Calculated properties

- YB6 (Pm-3m): PBE density of states within about 0.2 eV of the Fermi level 0.122 states/eV per atom
- TaHf2C3 (P-3m1): LDA density of states within about 0.2 eV of the Fermi level 0.238 states/eV per atom
- CsCl-type ScRu: AM05 density of states within about 0.2 eV of the Fermi level 0.910 states/eV per atom, mean Fermi velocity 5.254 10⁵ m/s
- B2 CuY: PBEsol density of states within about 0.2 eV of the Fermi level 0.578 states/eV per atom, mean Fermi velocity 5.885 10⁵ m/s, shear modulus (Hill average) 38.46 GPa, Young's modulus (Hill average) 99.51 GPa, elastic constant C11 127.1 GPa, elastic constant C12 57.08 GPa; vs experiment: C11 113.4 GPa (300 K, experiment quoted from Morris et al. 2004), C12 47.7 GPa
- CoCuAg2 (Fm-3m): PBE density of states within about 0.2 eV of the Fermi level 1.321 states/eV per atom, mean Fermi velocity 2.485 10⁵ m/s, spin polarisation near the Fermi level -77.08 %, largest spin moment on one atom 1.663 μB
- bcc tantalum, -1% biaxial strain in the (001) plane: PBEsol density of states within about 0.2 eV of the Fermi level 1.296 states/eV per atom, mean Fermi velocity 6.156 10⁵ m/s, Drude plasma energy (mean over directions) 9.154 eV, Drude plasma energy (in the basal plane) 9.238 eV, Drude plasma energy (along c) 8.984 eV, resistivity times mean free path, ρλ (mean over directions) 4.110 10⁻¹⁶ Ω m²; vs experiment: unstrained Ta (Im-3m): plasma energy 6.2 eV
- B2 YIn (Pm-3m): r2SCAN+rVV10 density of states within about 0.2 eV of the Fermi level 0.464 states/eV per atom, mean Fermi velocity 4.807 10⁵ m/s
- Cu3Au-type PdCu3: PBEsol density of states within about 0.2 eV of the Fermi level 0.382 states/eV per atom, shear modulus (Hill average) 56.46 GPa, Young's modulus (Hill average) 153.3 GPa, elastic constant C11 223.1 GPa, elastic constant C12 157.4 GPa, elastic constant C44 81.18 GPa
- B2 LuCd: LDA+SOC density of states within about 0.2 eV of the Fermi level 0.840 states/eV per atom, mean Fermi velocity 4.203 10⁵ m/s
- WC-type tantalum nitride, at 12 GPa: r2SCAN density of states within about 0.2 eV of the Fermi level 0.026 states/eV per atom
- AlB2-type zirconium diboride, -1% biaxial strain in the (10-10) plane: optB86b-vdW density of states within about 0.2 eV of the Fermi level 0.102 states/eV per atom, energy relative to the unstrained cell 3.991 meV/atom, mean in-plane stress, positive in tension -6.204 GPa
- Sn2O (P-3m1): r2SCAN density of states within about 0.2 eV of the Fermi level 0.373 states/eV per atom, mean Fermi velocity 10.17 10⁵ m/s, Drude plasma energy (mean over directions) 7.815 eV, Drude plasma energy (in the basal plane) 8.930 eV, Drude plasma energy (along c) 4.874 eV, resistivity times mean free path, ρλ (mean over directions) 9.562 10⁻¹⁶ Ω m²
- InAuPdAg (P3m1): LDA density of states within about 0.2 eV of the Fermi level 0.303 states/eV per atom, mean Fermi velocity 8.640 10⁵ m/s
- γ-titanium aluminide: AM05 density of states within about 0.2 eV of the Fermi level 0.902 states/eV per atom, mean Fermi velocity 3.728 10⁵ m/s, Drude plasma energy (mean over directions) 4.933 eV, Drude plasma energy (in the basal plane) 5.099 eV, Drude plasma energy (along c) 4.584 eV, resistivity times mean free path, ρλ (mean over directions) 8.604 10⁻¹⁶ Ω m²
- MoSi2-type AlAu2: PBE density of states within about 0.2 eV of the Fermi level 0.236 states/eV per atom, mean Fermi velocity 11.65 10⁵ m/s
- L1₁-ordered PtCu: PBEsol density of states within about 0.2 eV of the Fermi level 0.424 states/eV per atom, mean Fermi velocity 7.397 10⁵ m/s, Drude plasma energy (mean over directions) 7.083 eV, Drude plasma energy (in the basal plane) 7.932 eV, Drude plasma energy (along c) 4.968 eV, resistivity times mean free path, ρλ (mean over directions) 8.015 10⁻¹⁶ Ω m²
- α-Ti (P63/mmc), -1.6% biaxial strain in the (0001) plane: PBEsol density of states within about 0.2 eV of the Fermi level 1.060 states/eV per atom, mean Fermi velocity 2.575 10⁵ m/s, Drude plasma energy (mean over directions) 3.871 eV, Drude plasma energy (in the basal plane) 3.758 eV, Drude plasma energy (along c) 4.087 eV, resistivity times mean free path, ρλ (mean over directions) 11.58 10⁻¹⁶ Ω m²; vs experiment: unstrained Ti (P63/mmc): plasma energy 2.52 eV (Drude fit by eye to infrared optical constants)
- TiTaNbC3 (I4mm), -0.8% biaxial strain in the (001) plane: PBEsol density of states within about 0.2 eV of the Fermi level 0.321 states/eV per atom, energy relative to the unstrained cell 3.287 meV/atom, mean in-plane stress, positive in tension -6.383 GPa
- Sr2NbWO6 (P4/m), at 4 GPa: r2SCAN+rVV10 density of states within about 0.2 eV of the Fermi level 0.237 states/eV per atom
- CsCl-type ruthenium aluminide, at 2.5 GPa: WC density of states within about 0.2 eV of the Fermi level 0.784 states/eV per atom, mean Fermi velocity 5.620 10⁵ m/s
- Fe, (110) film, about 14 Å thick, with Ru for the outermost Fe: LDA density of states within about 0.2 eV of the Fermi level 1.172 states/eV per atom, spin polarisation near the Fermi level 17.71 %, largest spin moment on one atom 2.185 μB
- NaCl-type scandium bismuthide: WC density of states within about 0.2 eV of the Fermi level 0.198 states/eV per atom, mean Fermi velocity 6.386 10⁵ m/s
- ThB6 (Pm-3m): r2SCAN+D4 density of states within about 0.2 eV of the Fermi level 0.214 states/eV per atom
- hcp silver, started as hcp: SCC-DFTB (tight binding) density of states within about 0.2 eV of the Fermi level 0.342 states/eV per atom, mean Fermi velocity 11.48 10⁵ m/s, energy relative to the fcc structure 2.10 meV/atom
- CuAl6 (R-3), on the lattice of AgAl6: PBE density of states within about 0.2 eV of the Fermi level 0.377 states/eV per atom
- CaPd2As2 (I4/mmm): PBEsol density of states within about 0.2 eV of the Fermi level 0.363 states/eV per atom, shear modulus (Hill average) 30.63 GPa, Young's modulus (Hill average) 83.43 GPa, elastic constant C11 149.7 GPa, elastic constant C12 56.26 GPa, elastic constant C13 86.18 GPa
- RuIr (P-3m1): PBEsol density of states within about 0.2 eV of the Fermi level 0.846 states/eV per atom, mean Fermi velocity 5.404 10⁵ m/s, Drude plasma energy (mean over directions) 7.993 eV, Drude plasma energy (in the basal plane) 8.411 eV, Drude plasma energy (along c) 7.086 eV, resistivity times mean free path, ρλ (mean over directions) 5.167 10⁻¹⁶ Ω m²
- In2PSb (P3m1): revPBE density of states within about 0.2 eV of the Fermi level 0.044 states/eV per atom
- tin ditelluride, 2D sheet, two layers, turned 180°, Te over Te: LDA (remark: doubtful) density of states within about 0.2 eV of the Fermi level 0.508 states/eV per atom
- B1 zirconium carbide: PBEsol density of states within about 0.2 eV of the Fermi level 0.153 states/eV per atom, mean Fermi velocity 5.635 10⁵ m/s, shear modulus (Hill average) 172.0 GPa, Young's modulus (Hill average) 415.4 GPa, elastic constant C11 499.8 GPa, elastic constant C12 105.2 GPa; vs experiment: shear modulus 172 GPa (single crystal, 298 K, carbon-deficient, C/Zr 0.94-0.89), Young's modulus 380 GPa (face-centred cubic, 293 K), C11 472 GPa (single crystal, 298 K, carbon-deficient, ZrC0.89 to ZrC0.94), C12 100 GPa (rock salt (B1))
- TiCoCu2 (P4mm): PBEsol (remark: doubtful) density of states within about 0.2 eV of the Fermi level 0.549 states/eV per atom
- W2RuAl5 (P4/mmm): r2SCAN density of states within about 0.2 eV of the Fermi level 0.523 states/eV per atom